Task: estimate the PET-OMAD-S (machine-learned potential) result for RbLaSe2 (R-3m).
Answer: average κ_L at 300 K 1.911 W m-1 K-1, phonon thermal conductivity perpendicular to the c-axis at 300 K 2.014 W m-1 K-1, κ_L,c(300 K) 1.706 W m-1 K-1 and Tr(κ_L)/3 at 300 K with zero isotopic mass variance 1.923 W m-1 K-1

Task: estimate the PBEsol result for zinc blende BeTe (at 2 GPa).
Answer: average κ_L at 300 K 95.27 W m-1 K-1 and Tr(κ_L)/3 at 300 K with zero isotopic mass variance 187.3 W m-1 K-1

Task: estimate the PET-OMat-S (machine-learned potential) result for cubic SrF2 (Fm-3m).
Answer: average κ_L at 300 K 6.285 W m-1 K-1 and Tr(κ_L)/3 at 300 K with zero isotopic mass variance 6.292 W m-1 K-1
When SrF2 (Fm-3m) is measured, the thermal conductivity is 0.1 W/(cm K), or 10 W/(m K).

Q: What does PET-MAD-S 1.6 (machine-learned potential) give for La2O2Se (P-3m1) (+1.5% uniaxial strain along [0001])?
A: The average κ_L at 300 K is 8.281 W m-1 K-1, the phonon thermal conductivity perpendicular to the c-axis at 300 K is 8.850 W m-1 K-1, the κ_L,c(300 K) is 7.144 W m-1 K-1 and the Tr(κ_L)/3 at 300 K with zero isotopic mass variance is 8.459 W m-1 K-1.

Q: What does PBEsol give for beta-cristobalite SiO2 (I-42d) (+2% uniaxial strain along [001]) (remark: doubtful)?
A: The average κ_L at 300 K is 10.03 W m-1 K-1, the phonon thermal conductivity perpendicular to the c-axis at 300 K is 10.05 W m-1 K-1, the κ_L,c(300 K) is 9.993 W m-1 K-1 and the Tr(κ_L)/3 at 300 K with zero isotopic mass variance is 10.05 W m-1 K-1.
When unstrained SiO2 (amorphous, fused silica) is measured, the thermal conductivity is 1.4 W/(m K) (bulk). When unstrained SiO2 (quartz, P3121) is measured, the thermal conductivity is 6.69 W/(m K) (single crystal, in the basal plane, 273 to 290 K). When unstrained SiO2 (α) is measured, the thermal conductivity is 12 W/(m K) (along c, 300 K).

Q: What does PET-OMat-S (machine-learned potential) give for Ga3NP2 (I-4m2) (+1.5% biaxial strain in the (001) plane)?
A: The average κ_L at 300 K is 21.52 W m-1 K-1, the phonon thermal conductivity perpendicular to the c-axis at 300 K is 23.06 W m-1 K-1 and the Tr(κ_L)/3 at 300 K with zero isotopic mass variance is 22.02 W m-1 K-1.

Q: What does PET-OMat-S (machine-learned potential) give for cubic AlP (+0.5% biaxial strain in the (001) plane)?
A: The average κ_L at 300 K is 87.92 W m-1 K-1, the phonon thermal conductivity perpendicular to the c-axis at 300 K is 88.08 W m-1 K-1, the κ_L,c(300 K) is 87.61 W m-1 K-1 and the Tr(κ_L)/3 at 300 K with zero isotopic mass variance is 87.92 W m-1 K-1.
Measurements on unstrained AlP (cubic, F-43m) find a thermal conductivity of 92 W/(m K). Measurements on unstrained AlP (zincblende, F-43m) find a thermal conductivity of 0.9 W/(cm K).

Task: estimate the PBEsol result for diamond (C) (at 4 GPa).
Answer: average κ_L at 300 K 2437 W m-1 K-1 and Tr(κ_L)/3 at 300 K with zero isotopic mass variance 3347 W m-1 K-1
When C (diamond, Fd-3m) at ambient pressure is measured, the thermal conductivity is 2000 W/(m K) (type I).

Q: What does PBEsol give for zinc-blende BP (F-43m)?
A: The average κ_L at 300 K is 517.3 W m-1 K-1 and the Tr(κ_L)/3 at 300 K with zero isotopic mass variance is 579.1 W m-1 K-1.
Measurements on it find a thermal conductivity of 490 W/(m K) (295 K, time-domain thermoreflectance).

Q: What does PET-OMat-S (machine-learned potential) give for TiSiO4 (I-4m2) (+1.2% uniaxial strain along [110])?
A: The average κ_L at 300 K is 15.82 W m-1 K-1, the phonon thermal conductivity perpendicular to the c-axis at 300 K is 15.14 W m-1 K-1, the κ_L,c(300 K) is 17.20 W m-1 K-1 and the Tr(κ_L)/3 at 300 K with zero isotopic mass variance is 15.91 W m-1 K-1.

Q: What does PET-OMat-S+D3(BJ) (machine-learned potential) give for antifluorite Li2Se (Fm-3m) (at 6 GPa)?
A: The average κ_L at 300 K is 30.06 W m-1 K-1 and the Tr(κ_L)/3 at 300 K with zero isotopic mass variance is 37.20 W m-1 K-1.

Task: estimate the PBEsol result for rock salt BaTe (Fm-3m).
Answer: average κ_L at 300 K 7.978 W m-1 K-1 and Tr(κ_L)/3 at 300 K with zero isotopic mass variance 8.199 W m-1 K-1

Q: What does PBEsol give for zinc blende ZnO?
A: The average κ_L at 300 K is 51.17 W m-1 K-1 and the Tr(κ_L)/3 at 300 K with zero isotopic mass variance is 57.48 W m-1 K-1.
Experimentally, ZnO (P63mc) has a thermal conductivity of 60 W/(m K) (ceramic, 298 K, 0.5% porosity).

Q: What does PET-OMat-S (machine-learned potential) give for LiBaF3 (Pm-3m)?
A: The average κ_L at 300 K is 2.204 W m-1 K-1 and the Tr(κ_L)/3 at 300 K with zero isotopic mass variance is 2.213 W m-1 K-1.

Q: What does PET-OMat-S (machine-learned potential) give for CaCN2 (R-3m) (+4.5% uniaxial strain along [0001])?
A: The average κ_L at 300 K is 12.42 W m-1 K-1, the phonon thermal conductivity perpendicular to the c-axis at 300 K is 11.56 W m-1 K-1, the κ_L,c(300 K) is 14.13 W m-1 K-1 and the Tr(κ_L)/3 at 300 K with zero isotopic mass variance is 12.62 W m-1 K-1.

Q: What does PBEsol give for zinc blende MgSe?
A: The average κ_L at 300 K is 18.54 W m-1 K-1 and the Tr(κ_L)/3 at 300 K with zero isotopic mass variance is 19.83 W m-1 K-1.

Q: What does PET-OMAD-S (machine-learned potential) give for ordered In0.5Al0.5N (R3m) (-1.6% biaxial strain in the (0001) plane)?
A: The average κ_L at 300 K is 86.32 W m-1 K-1, the phonon thermal conductivity perpendicular to the c-axis at 300 K is 96.69 W m-1 K-1, the κ_L,c(300 K) is 65.58 W m-1 K-1 and the Tr(κ_L)/3 at 300 K with zero isotopic mass variance is 87.14 W m-1 K-1.

Task: estimate the PET-OMat-S (machine-learned potential) result for ordered Li2Se0.25S0.75 (Pm-3m).
Answer: average κ_L at 300 K 6.294 W m-1 K-1 and Tr(κ_L)/3 at 300 K with zero isotopic mass variance 6.555 W m-1 K-1

Q: What does PET-OMAD-S (machine-learned potential) give for Al3NAs2 (I-4m2)?
A: The average κ_L at 300 K is 15.39 W m-1 K-1, the phonon thermal conductivity perpendicular to the c-axis at 300 K is 17.50 W m-1 K-1 and the Tr(κ_L)/3 at 300 K with zero isotopic mass variance is 15.39 W m-1 K-1.

Q: What does PET-OMAD-S (machine-learned potential) give for AlBN2 (R3m) (+1% uniaxial strain along [0001])?
A: The average κ_L at 300 K is 36.97 W m-1 K-1, the phonon thermal conductivity perpendicular to the c-axis at 300 K is 34.66 W m-1 K-1, the κ_L,c(300 K) is 41.59 W m-1 K-1 and the Tr(κ_L)/3 at 300 K with zero isotopic mass variance is 37.44 W m-1 K-1.

Q: What does PET-MAD-S 1.6 (machine-learned potential) give for GaBAs2 (P-4m2)?
A: The average κ_L at 300 K is 63.64 W m-1 K-1, the phonon thermal conductivity perpendicular to the c-axis at 300 K is 69.21 W m-1 K-1, the κ_L,c(300 K) is 52.49 W m-1 K-1 and the Tr(κ_L)/3 at 300 K with zero isotopic mass variance is 67.08 W m-1 K-1.

Task: estimate the PET-OMat-S+D3(BJ) (machine-learned potential) result for MgS (P6_3mc).
Answer: average κ_L at 300 K 21.52 W m-1 K-1, phonon thermal conductivity perpendicular to the c-axis at 300 K 22.18 W m-1 K-1, κ_L,c(300 K) 20.21 W m-1 K-1 and Tr(κ_L)/3 at 300 K with zero isotopic mass variance 22.38 W m-1 K-1

Task: estimate the PET-OMat-S (machine-learned potential) result for Ca2ZnN2 (I4/mmm).
Answer: average κ_L at 300 K 9.157 W m-1 K-1, phonon thermal conductivity perpendicular to the c-axis at 300 K 8.477 W m-1 K-1, κ_L,c(300 K) 10.52 W m-1 K-1 and Tr(κ_L)/3 at 300 K with zero isotopic mass variance 9.666 W m-1 K-1

Q: What does PBEsol give for Al2AsP (P-4m2) (1 + 1 superlattice)?
A: The average κ_L at 300 K is 50.76 W m-1 K-1, the phonon thermal conductivity perpendicular to the c-axis at 300 K is 53.78 W m-1 K-1, the κ_L,c(300 K) is 44.72 W m-1 K-1 and the Tr(κ_L)/3 at 300 K with zero isotopic mass variance is 50.76 W m-1 K-1.

Q: What does PET-MAD-S 1.6+D3(BJ) (machine-learned potential) give for BAl2P3 (P3m1)?
A: The average κ_L at 300 K is 42.17 W m-1 K-1, the phonon thermal conductivity perpendicular to the c-axis at 300 K is 40.01 W m-1 K-1, the κ_L,c(300 K) is 46.49 W m-1 K-1 and the Tr(κ_L)/3 at 300 K with zero isotopic mass variance is 42.38 W m-1 K-1.

Task: estimate the PET-OMat-S (machine-learned potential) result for rhombohedral Al4C3 (at 8 GPa).
Answer: average κ_L at 300 K 30.19 W m-1 K-1, phonon thermal conductivity perpendicular to the c-axis at 300 K 33.41 W m-1 K-1, κ_L,c(300 K) 23.75 W m-1 K-1 and Tr(κ_L)/3 at 300 K with zero isotopic mass variance 30.25 W m-1 K-1

Q: What does PET-OMAD-S (machine-learned potential) give for YTlS2 (R-3m)?
A: The average κ_L at 300 K is 1.688 W m-1 K-1, the phonon thermal conductivity perpendicular to the c-axis at 300 K is 1.990 W m-1 K-1, the κ_L,c(300 K) is 1.085 W m-1 K-1 and the Tr(κ_L)/3 at 300 K with zero isotopic mass variance is 1.694 W m-1 K-1.

Task: estimate the PET-OMAD-S+D3(BJ) (machine-learned potential) result for LiZnN (F-43m).
Answer: average κ_L at 300 K 18.67 W m-1 K-1 and Tr(κ_L)/3 at 300 K with zero isotopic mass variance 22.96 W m-1 K-1

Task: estimate the PET-MAD-S 1.6 (machine-learned potential) result for NaTlO2 (R-3m).
Answer: average κ_L at 300 K 5.652 W m-1 K-1, phonon thermal conductivity perpendicular to the c-axis at 300 K 6.446 W m-1 K-1, κ_L,c(300 K) 4.064 W m-1 K-1 and Tr(κ_L)/3 at 300 K with zero isotopic mass variance 5.658 W m-1 K-1

Task: estimate the PBEsol result for zinc blende AlAs (at 1 GPa).
Answer: average κ_L at 300 K 74.22 W m-1 K-1 and Tr(κ_L)/3 at 300 K with zero isotopic mass variance 74.22 W m-1 K-1
When AlAs (F-43m) at ambient pressure is measured, the thermal conductivity is 0.8 W/(cm K), or 80 W/(m K) (300 K).

Task: estimate the PET-OMAD-S (machine-learned potential) result for TiSiC2 (P3m1) (+2% uniaxial strain along [0001]).
Answer: average κ_L at 300 K 90.55 W m-1 K-1, phonon thermal conductivity perpendicular to the c-axis at 300 K 108.1 W m-1 K-1, κ_L,c(300 K) 55.41 W m-1 K-1 and Tr(κ_L)/3 at 300 K with zero isotopic mass variance 99.06 W m-1 K-1

Task: estimate the PET-OMat-S (machine-learned potential) result for ordered CdS0.5Se0.5 (P3m1).
Answer: average κ_L at 300 K 9.439 W m-1 K-1, phonon thermal conductivity perpendicular to the c-axis at 300 K 9.048 W m-1 K-1, κ_L,c(300 K) 10.22 W m-1 K-1 and Tr(κ_L)/3 at 300 K with zero isotopic mass variance 9.671 W m-1 K-1